KNO3-IV, electron transport; HSE06+SOC (remark: The electrons are so heavy that they may hop rather than move in bands, which the calculation assumes); Seebeck coefficient (1e+18 cm⁻³ doping, 600 K): -800 μV K⁻¹; Seebeck coefficient (1e+19 cm⁻³ doping, 600 K): -601 μV K⁻¹; Seebeck coefficient (1e+20 cm⁻³ doping, 600 K): -403 μV K⁻¹; Seebeck coefficient (1e+21 cm⁻³ doping, 600 K): -203 μV K⁻¹
La2CuInS5 (Pnma); DFT (r2SCAN); La RMS displacement per axis at 298 K: 0.085 Å; Cu RMS displacement per axis at 298 K: 0.131 Å; In RMS displacement per axis at 298 K: 0.098 Å; S RMS displacement per axis at 298 K: 0.091 Å
Ga2SeS (P-6m2); r²SCAN+rVV10; ΔH_f: -0.7 eV atom⁻¹
FeGa3 (P42/mnm); r²SCAN+rVV10; calculated VBM–CBM gap: 0.6 eV
Na2MnGeO4 (Pc); r²SCAN+U and HSE06; optical dielectric constant: 2.75; lattice contribution to the permittivity ε_latt: 3.08; optical index n: 1.66; Δn: 0.025; R (below E_g): 0.061; electronic polarisability: 9.74 Å³ per formula unit
Ruddlesden-Popper Ba2ZrS4; r²SCAN+rVV10; incompressibility: 63 GPa
α-SrSiO3(11-1) surface, half a plane of O termination above SiO, half a plane of O and Sr, from the bulk band edges; hybrid DFT (HSE06); surface ionization potential (IP): 7.9 eV
IrBi4 (I41/a); r²SCAN+rVV10; L*: 78; redness (a*): 3; b* coordinate in CIELAB colour space: -2; C* (CIELAB color): 4
C15H14O5S (P-1); r²SCAN+rVV10; mean atomic volume: 10 Å³ per atom
ilmenite-type MgGeO3 (R-3); DFT (LDA) (remark: doubtful: it includes the strain energy of another functional's geometry); ΔH_f: -2.5 eV atom⁻¹ [expt.: MgGeO3 (phase not stated): formation enthalpy = -1208.3 kJ/mol (298 K)]
LiSr3SbO6 (R-3c); r²SCAN shifted to the HSE06 gap; refractive index n (λ → ∞): 1.81; optical dielectric constant: 3.29; real part of the complex refractive index at 589 nm: 1.84; optical anisotropy Δn in the long-wavelength limit: 0.001; birefringence at 589 nm: 0.001; Abbe's number: 47
Rb3Bi3UTe8 (R-3m); r²SCAN+rVV10; conduction-band effective mass parallel to the ab plane: 5.7 m_e; electron effective mass m_e* along the c direction: 3.7 m_e
MgHg2Cd2Te5(101) surface (I-4m2); r²SCAN+rVV10; surface energy: 0.4 J m-2
K2LiBP2O8 (P2_1/c); DFT (r2SCAN); pressure derivative of the band gap: 105 meV/GPa; calculated band gap volume deformation potential: -5.49 eV; calculated a_V (lowest direct gap): -5.35 eV; B: 52.2 GPa
Nb2Cr3Fe (R-3m); DFT (LDA); magnetization M: 0.0 Bohr magnetons per atom
HfBeB (P-6m2); DFT (r2SCAN); plasma energy ħω_p: 6.01 eV; √⟨v_F²⟩: 7.15 ×10⁵ m/s; ρ·λ: 9.78 ×10⁻¹⁶ Ω m²; minimum plasma energy ħω_p: 5.77 eV; ω_p,max: 6.13 eV; resistivity–mean free path product along the best axis: 9.53 ×10⁻¹⁶ Ω m²
YbZnSn (P63mc), (10-10) surface, 11.9 Å film; SOGGA; workfunction: 4.3 eV
SrGe2O5 (C2/c); r²SCAN+SOC; r2SCAN-calculated gap including spin-orbit effects: 3.22 eV
SrPmAgTe3 (P2_1/m); r²SCAN+rVV10; m_e* along b: 0.25 m_e; electron effective mass at 3° from the a axis: 0.33 m_e; electron effective mass along a direction 3° from the reciprocal axis c*: 3.9 m_e
La2GdB10O19 (C2); hybrid DFT (HSE06); calculated VBM–CBM gap: 2.7 eV
YCr2Fe10 (Immm); DFT (r2SCAN); magnetization M: 1.8 Bohr magnetons per atom [expt.: YCr2Fe10 (ThMn12 type, I4/mmm): saturation moment per atom = 1.15 μB (293 K)]
SnSe (R3m); hybrid DFT (HSE06); calculated minimum direct energy gap: 0.19 eV; calculated E_gap with SO coupling: 0.00 eV [expt.: SnSe (orthorhombic (GeS-type, Pnma)): smallest direct gap = 1.07 eV (single crystal, 20 K, photoreflectance); SnSe (orthorhombic GeS type, Pnma): band gap = 0.9 eV]
BaCaAgAu (Amm2); DFT (r2SCAN); unscreened free-electron (Drude) plasma energy: 3.83 eV; smallest eigenvalue of the unscreened plasma frequency tensor: 2.95 eV; lowest volume plasmon energy E_p: 7.77 eV; plasmonic quality factor −ε_1/ε_2 at 633 nm: 0.59; α_s (opaque sample): 42 %; luminous transmittance T_lum for a 10 nm thin film: 44 %
Mg2ZnSe2S (Cmc21); DFT (r2SCAN); shear modulus μ: 21.4 GPa; Young's modulus: 57.1 GPa; Poisson ratio (ν): 0.33; ρ: 3.53 g/cc; B: 57.5 GPa; universal anisotropy index A^U: 0.07
CuTe3 (R-3m); r²SCAN+rVV10; L*: 95; redness (a*): -1; b* coordinate in CIELAB colour space: 0.00; C* (CIELAB color): 1
indium(001) [I4/mmm]/dicobalt boride (101) [I4/mcm]; r²SCAN+rVV10; interface separation energy: 2.51 J m-2; shortest interatomic distance across the interface: 2.41 Å; contact potential difference Φ(film) − Φ(substrate): -0.535 eV
ZnMn2SnO6 (R3); r²SCAN+U and HSE06; total (electronic + ionic) dielectric constant: 16
YGeF7 (P21/c); DFT (r2SCAN); elastic stiffness C46: -20.8 GPa
AgPtO3 (R-3); DFT (r2SCAN); resistivity–mean free path product along the worst axis: 46.4 ×10⁻¹⁶ Ω m²
BaPdZn2Ga (Imm2); DFT (r2SCAN); position of the reflectivity dip: 520 nm; minimum reflectance of the dip: 55 %
zinc-blende ZnTe, migration of the silicon interstitial, doubly positive; hybrid DFT (HSE06) (remark: this method missed its lab check); migration barrier in all three dimensions: 1.27 eV
CaBeOsO5 (C2/c), 189Os Mössbauer resonance; DFT (r2SCAN); Os IS (vs. 189Ir source): -0.96 mm/s